According to MS0, iron at the aluminum position in L12 AlNi₃ (x_Fe = 25%) has a density of states within about 0.4 eV of the Fermi level of 0.445 states/eV per atom, a spin polarisation near the Fermi level of -41.04 %, a net spin moment of the cell of 8.765 μB and a largest spin moment on one atom of 3.204 μB.
At the HISS level, a neutral tin-on-niobium antisite (14-fold site) in tetragonal Nb₄Sn₃ (I4/mmm) (calculated in a cell of 35 atoms) shows a density of states within about 0.4 eV of the Fermi level of 0.360 states/eV per atom.
According to rev-vdW-DF2, a neutral germanium monovacancy (site 1 of 3) in tetragonal Ge₄InLa₂Pt₃ (P-4m2) (calculated in a cell of 30 atoms) has a density of states within about 0.4 eV of the Fermi level of 0.381 states/eV per atom.
According to LDA, Ni4AlGaSi2Ge4 (P1) (1 + 1 superlattice) has a density of states within about 0.4 eV of the Fermi level of 0.258 states/eV per atom.
According to HSE06, iridium at the nickel position in trigonal In₃Ni₂ (P-3m1) (substitution level 1/12) has a density of states within about 0.4 eV of the Fermi level of 0.274 states/eV per atom.
According to PBEsol, Sn substituting for Ge in Ti4GeN3 (P63/mmc) (16.7% Sn) has a density of states within about 0.4 eV of the Fermi level of 0.448 states/eV per atom.
According to r2SCAN, a neutral lanthanum monovacancy in cubic AlLaYZn (F-43m) (calculated in a cell of 32 atoms) has a density of states within about 0.4 eV of the Fermi level of 0.715 states/eV per atom.
According to HSE06, a neutral tantalum monovacancy (next to 7 Al, 5 Ni and 2 Ta) in monoclinic Al₆NbNi₃Ta₂ (Cm) (calculated in a cell of 36 atoms) has a density of states within about 0.4 eV of the Fermi level of 0.451 states/eV per atom.
According to PBEsol, tetragonal CdCrPt₂ (P4/mmm) (cell parameters taken from CrPt₂Ag) has a density of states within about 0.4 eV of the Fermi level of 0.658 states/eV per atom, a shear modulus (Hill average) of 94.04 GPa, a Young's modulus (Hill average) of 247.7 GPa, a largest spin moment on one atom of 1.865 μB, a Poisson's ratio (Hill average) of 0.317 and a longitudinal speed of sound in a polycrystal of 4.716 km/s.
At the LDA level, bromine at the oxygen position (4-fold site) in orthorhombic LaO₃Ti (Pnma) (substitution level 1/24) shows a density of states within about 0.4 eV of the Fermi level of 0.469 states/eV per atom.
At the PBEsol level, a neutral strontium-on-calcium antisite (next to 2 Ba and 6 Sr) in rhombohedral Ba₂Ca₃Sr₂ (R-3m) (calculated in a cell of 28 atoms) shows a density of states within about 0.4 eV of the Fermi level of 1.393 states/eV per atom.
According to vdW-DF3-opt1, Nb4RhPt3 (P4/mmm) has a density of states within about 0.4 eV of the Fermi level of 0.731 states/eV per atom.
At the HSE06 level, Ru2CoNi2Al3 (R3m) shows a density of states within about 0.4 eV of the Fermi level of 0.327 states/eV per atom, a spin polarisation near the Fermi level of -21.93 % and a largest spin moment on one atom of 2.304 μB.
According to r²SCAN+rVV10, Li substituting for Au in Au2AgIn2Sn (P-4m2) (1 in 8) has a density of states within about 0.4 eV of the Fermi level of 0.339 states/eV per atom.
According to r²SCAN+SOC, monoclinic CGe₂PbSi₂ (Cm) has a density of states within about 0.4 eV of the Fermi level of 0.051 states/eV per atom.
According to HISS, orthorhombic CaCu₂Ge₂LaSi₂ (Amm2) (superlattice with a 1 + 1 repeat) has a density of states within about 0.4 eV of the Fermi level of 0.222 states/eV per atom.
According to LDA, a neutral O interstitial in Ca2Au4AgAl3 (P-4m2) (30-atom cell) has a density of states within about 0.4 eV of the Fermi level of 0.408 states/eV per atom.
At the PBEsol level, Co4Pd4PtNi4 (I4/m) shows a density of states within about 0.4 eV of the Fermi level of 1.214 states/eV per atom, a spin polarisation near the Fermi level of -63.95 %, a largest spin moment on one atom of 1.871 μB and an energy of mixing from Co4Pt5Ni4 and Co4Pd5Ni4 in the I4/m structure of 9.891 meV/atom.
At the r2SCAN level, orthorhombic Al₆GdY₂Zn₆ (Fmmm) shows a density of states within about 0.4 eV of the Fermi level of 0.260 states/eV per atom, a spin polarisation near the Fermi level of -4.10 % and a largest spin moment on one atom of 7.147 μB.
According to PBEsol, germanium at the scandium position in rocksalt SSc (Fm-3m) (substitution level 1/16) has a density of states within about 0.4 eV of the Fermi level of 0.486 states/eV per atom.
At the HSE06 level, ScPd2Sb (P63/mmc) shows a density of states within about 0.4 eV of the Fermi level of 0.450 states/eV per atom and an energy relative to the Fm-3m structure of 67.12 meV/atom.
At the PBEsol level, LaZr2Pd2 (I4/mmm) shows a density of states within about 0.4 eV of the Fermi level of 0.879 states/eV per atom.
At the r²SCAN+SOC level, a neutral carbon monovacancy (site 3 of 4) in trigonal C₃Ta₂Ti (P-3m1) (calculated in a cell of 48 atoms) shows a density of states within about 0.4 eV of the Fermi level of 0.299 states/eV per atom.
At the PBEsol level, Ir7Ru (P-6m2) shows a density of states within about 0.4 eV of the Fermi level of 1.127 states/eV per atom, a shear modulus (Hill average) of 164.3 GPa, a Young's modulus (Hill average) of 431.4 GPa, a highest zone-centre vibration of the computed cell of 220.3 cm⁻¹, an energy of mixing from Ru and Ir in the P63/mmc structure of -29.17 meV/atom and a Poisson's ratio (Hill average) of 0.313.
At the MGGAC level, lutetium at the lanthanum position in orthorhombic LaLiSn₂ (Cmcm) (x_Lu = 25%) (remark: doubtful: the cells may differ in a second way, such as a distortion that only some of them made, so their differences needn't come from the stated change) shows a density of states within about 0.4 eV of the Fermi level of 0.222 states/eV per atom.
At the r2SCAN level, orthorhombic ordered Al₁.₅Ga₀.₅NAs (Cmm2) shows a density of states within about 0.4 eV of the Fermi level of 0.139 states/eV per atom.
According to vdW-DF, cubic AlCuNbNi (F-43m) has a density of states within about 0.4 eV of the Fermi level of 0.592 states/eV per atom.
As measured, Ni (Fm-3m) has an ordered moment of 0.6 μB (for Ni, reduced to saturation at 0 K). At the r2SCAN level, Ni (Fm-3m) shows a density of states within about 0.4 eV of the Fermi level of 1.186 states/eV per atom, a spin polarisation near the Fermi level of -75.98 % and a largest spin moment on one atom of 0.804 μB.
At the r2SCAN level, tetragonal Ba₂CuHgO₄ (P4/mmm) shows a density of states within about 0.4 eV of the Fermi level of 0.099 states/eV per atom.
At the LDA level, rocksalt ScSe (Fm-3m) shows a density of states within about 0.4 eV of the Fermi level of 0.655 states/eV per atom.
According to PBEsol, rocksalt CTi (Fm-3m) has a density of states within about 0.4 eV of the Fermi level of 0.149 states/eV per atom.
At the MS-PBEl level, orthorhombic Nb₃Pd₄Si₄ (Immm) shows a density of states within about 0.4 eV of the Fermi level of 0.563 states/eV per atom.